Computed values

compound & space group & functional & result & experiment \\
\hline
indium aluminum sulfide InAlS2 & I4/mcm & r²SCAN+rVV10 & formation energy -1.01 eV per atom & - \\
Cd2AsCl2 & P21/c & r2SCAN & computed band gap 1.45 eV & - \\
cesium iron oxide Cs6Fe2O5 & C2/m & r2SCAN & formation energy -1.41 eV per atom & - \\
chalcopyrite cadmium germanium diphosphide & I-42d & r²SCAN+D4 & volume 22.2 Å³ per atom & volume = 22.15 Å³/atom (diffraction) \\